Calculated properties

crystal & space group & system & experiment & theory & result \\
\hline
trigonal As2CaCd2 & P-3m1 & - & - & PBEsol & lowest zone-center optical phonon frequency (negative if imaginary) 63.82 1/cm; mean linear thermal expansivity at 300 K 15.25 ppm/°C; basal-plane linear expansion coefficient α⊥ at 300 K 12.71 ppm/°C; linear thermal expansion coefficient parallel to the c axis at 300 K 20.34 ppm/°C; Grüneisen constant γ at 300 K 1.494; Cp at 300 K 122.85 J/(mol K) \\
hexagonal lanthanum oxysulfide (La2O2S) & - & - & linear thermal expansion coefficient = 3 10⁻⁶/K (hexagonal, single crystal, in the basal plane), linear thermal expansion coefficient = 6 10⁻⁶/K (hexagonal, single crystal, along c) & PBEsol & lowest zone-center optical phonon frequency (negative if imaginary) 105.8 1/cm; mean linear thermal expansivity at 300 K 9.007 ppm/°C; basal-plane linear expansion coefficient α⊥ at 300 K 8.506 ppm/°C; linear thermal expansion coefficient parallel to the c axis at 300 K 10.01 ppm/°C; Grüneisen constant γ at 300 K 1.528; Cp at 300 K 111.50 J/(mol K) \\
ZrTe & P-6m2 & element: Te & - & r2SCAN+rVV10, harmonic, at constant volume & harmonic heat capacity CV at 298 K (r2SCAN) 47.4 J/(mol K) \\
2H-CuO2Y & P63/mmc & - & - & PET-OMAD-S (machine-learned potential) & absolute entropy at 298.15 K 94.60 J/(mol K) \\
trigonal AgAlCu & P3m1 & - & - & PBEsol & lowest zone-center optical phonon frequency (negative if imaginary) 83.28 1/cm; mean linear thermal expansivity at 300 K 17.79 ppm/°C; basal-plane linear expansion coefficient α⊥ at 300 K 19.82 ppm/°C; linear thermal expansion coefficient parallel to the c axis at 300 K 13.71 ppm/°C; Grüneisen constant γ at 300 K 2.371; Cp at 300 K 73.83 J/(mol K) \\
cubic boron arsenide (BAs) & - & - & linear thermal expansion coefficient = 3.85 10⁻⁶/K (zinc blende, 298 K, temperature-dependent X-ray diffraction), Grüneisen parameter = 0.82 (cubic), heat capacity = 34.98 J/(mol K) (300 K, handbook value), standard entropy = 31.5 J/(mol K) (298 K) & PET-OMAD-S (machine-learned potential) & mean linear thermal expansivity at 300 K 3.885 ppm/°C; Grüneisen constant γ at 300 K 0.738; Cp at 300 K 34.82 J/(mol K); absolute entropy at 298.15 K 32.66 J/(mol K) \\
rhombohedral KO2Tl & R-3m & - & - & PET-OMAD-S (machine-learned potential) & lowest zone-center optical phonon frequency (negative if imaginary) 101.2 1/cm; mean linear thermal expansivity at 300 K 17.54 ppm/°C; basal-plane linear expansion coefficient α⊥ at 300 K 12.93 ppm/°C; linear thermal expansion coefficient parallel to the c axis at 300 K 26.76 ppm/°C; Grüneisen constant γ at 300 K 1.705; Cp at 300 K 91.64 J/(mol K) \\
rhombohedral AlBNP & R3m & - & - & PBEsol & absolute entropy at 298.15 K 43.28 J/(mol K) \\
tetragonal CuIn2LiS4 & I-4 & - & - & r2SCAN, quasi-harmonic to first order, at constant pressure & CP (r²SCAN, T = 300 K) 180.8 J/(mol K) \\
potassium chloride (KCl) & - & - & linear thermal expansion coefficient = 36 10⁻⁶/K (293 to 333 K), Grüneisen parameter = 1.44 (300 K), heat capacity = 51.3 J/(mol K) (298.15 K, evaluated compilation), standard entropy = 82.59 J/(mol K) (298.15 K) & PBEsol & mean linear thermal expansivity at 300 K 37.40 ppm/°C; Grüneisen constant γ at 300 K 1.583; Cp at 300 K 51.14 J/(mol K); absolute entropy at 298.15 K 82.82 J/(mol K) \\
monoclinic ordered TaAs0.5P0.5 & Pc & - & - & PBEsol & mean linear thermal expansivity at 300 K 5.506 ppm/°C; Grüneisen constant γ at 300 K 1.468; Cp at 300 K 45.14 J/(mol K); absolute entropy at 298.15 K 54.62 J/(mol K) \\
cubic ordered Nb0.5Ta0.5Mo & Fm-3m & - & - & PBEsol & lowest zone-center optical phonon frequency (negative if imaginary) 188.7 1/cm; mean linear thermal expansivity at 300 K 5.481 ppm/°C; Grüneisen constant γ at 300 K 1.649; Cp at 300 K 47.90 J/(mol K); absolute entropy at 298.15 K 60.84 J/(mol K) \\
cubic ordered In0.25Ga0.75Sb & P-43m & - & - & PET-OMAD-S (machine-learned potential) & mean linear thermal expansivity at 300 K 6.224 ppm/°C; Grüneisen constant γ at 300 K 0.662; Cp at 300 K 48.06 J/(mol K); absolute entropy at 298.15 K 81.30 J/(mol K) \\
rhombohedral Bi & R-3m & - & linear thermal expansion coefficient = 13.5 10⁻⁶/K (trigonal, 298 K), Grüneisen parameter = 1.1, heat capacity = 25.4 J/(mol K) (rhombohedral, 273 to 373 K), standard entropy = 56.74 J/(mol K) (rhomb, 298 K) & PBEsol & mean linear thermal expansivity at 300 K 9.643 ppm/°C; Grüneisen constant γ at 300 K 0.901; Cp at 300 K 25.03 J/(mol K); absolute entropy at 298.15 K 55.72 J/(mol K) \\
wurtzite AlN & P63mc & at 15 GPa & AlN (P63mc) at ambient pressure: standard entropy = 20.2 J/(mol K) (298.15 K, evaluated compilation) & PET-OMAD-S (machine-learned potential) & absolute entropy at 298.15 K 19.902 J/(mol K) \\
orthorhombic ordered YSn0.75Si0.25 & Amm2 & - & - & PET-OMAD, harmonic, on a structure that the potential relaxed and DFT didn't & MLIP ratio of the top to the bottom of the first phonon gap (1 if gapless) 1.22; vibrational zero-point energy calculated with a machine learning force field 26.2 meV per atom; vibrational entropy at 298 K from a machine-learning potential 74.6 J/(mol K) \\